Computed values

With r2SCAN, we obtain for NaNiP2Rb (space group Cmcm) an E above hull of 0.0 meV/atom, a cohesion energy of 3.22 eV per atom and a ρ of 3.43 g/cm³.
With vdW-DF-cx, we obtain for the (0001) surface of PdS (space group R-3m) a surface formation energy of 0.34 J m⁻².
Calculations on La3NiRu (space group Pmmn) with r2SCAN yield a saturation magnetisation μ_0M_s of 0.047 T and a Fermi-level spin polarization of -2 %.
Calculations on Co2NiW (space group P4/mmm) ([001] axis strained uniaxially by +1.2%) with PBEsol yield a Fermi-surface average of v_F of 2.399 10⁵ m/s, a strain-induced change in total energy of 1.376 meV/atom and a uniaxial tensile stress (negative in compression) of 3.298 GPa.
With r2SCAN, we obtain for Ba3BiO6 (space group P2_1/c) (remark: has imaginary modes; may be too low, without LO-TO splitting) a maximum phonon frequency of 571 cm-1.
Calculations on P-62m TaN(10-10) on Cm InGa3N4(010) [wurtzite (11-20)] with r2SCAN+rVV10 with HSE06 band edges (remark: this method failed a lab check: a barrier's change between two metals on one substrate) yield an E_c − E_F at the interface of 0.01 eV and an E_F − E_v at the interface of 2.18 eV.
Calculations on BaPtSn (space group P2_13) with r2SCAN yield a volume per atom of 30.5 Å^3/atom.
Measurements on Ni2SnTi (Fm-3m) find a volume of 14.11 Å³/atom (diffraction). With r2SCAN, we obtain for Ni2SnTi (space group Fm-3m) a volume per atom of 13.9 Å^3/atom.
With r2SCAN, we obtain for NPtTaV2 (space group P4/mmm) a Re(ε) at 633 nm of 8.4 and an Im(ε) at 633 nm of 25.
Calculations on Ba4OP2 (space group Cmce) with r2SCAN+rVV10 (remark: has imaginary modes) yield a softest phonon mode frequency (negative if unstable) of -16 cm-1 and a maximum phonon frequency of 397 cm-1.
With r2SCAN+U, we obtain for ludwigite-type B2Ni5O10Sn (space group Pnma) an E above hull of 0.0 meV/atom, a ρ of 5.63 g/cm³ and a spin-orbit-corrected formation energy per atom of -1.793 eV per atom.
With r2SCAN, we obtain for K4CaNp3O12 (space group Im-3m) a stiffness matrix element C11 of 223 GPa, a stiffness matrix element C12 of 47.7 GPa and a stiffness matrix element C44 of 42.1 GPa.
Calculations on Cu3K2P2Rb (space group R-3m) with HSE06 yield a calculated band gap E_g of 2.08 eV.
Calculations on AlB2Mn5Ta2 (space group P4/mbm) with r2SCAN yield a B 2p electron count per atom (filled states) of 2.7 and a barycentre of the filled part of the B 2p band referenced to the Fermi energy of -4.16 eV.
Calculations on C13H14N6O2 (space group P-1) with r2SCAN+rVV10 yield an electron effective mass at 15° from [1−10] of 3.4 mₑ, an electron effective mass at 15° from [110] of 4.7 mₑ and a conduction-band effective mass at 11° from the c axis of 16 mₑ.
Calculations on CsCl-type CoSi (T/K = 600) with r2SCAN (remark: These force constants put the top of the spectrum at 397 cm⁻¹, where frozen waves give 421, so the fit is doubtful) yield a median phonon MFP for thermal transport of 4.0 nm, a median group velocity v_g of the heat carriers of 3.1 km/s and a median lifetime of heat-carrying phonons of 1.1 ps.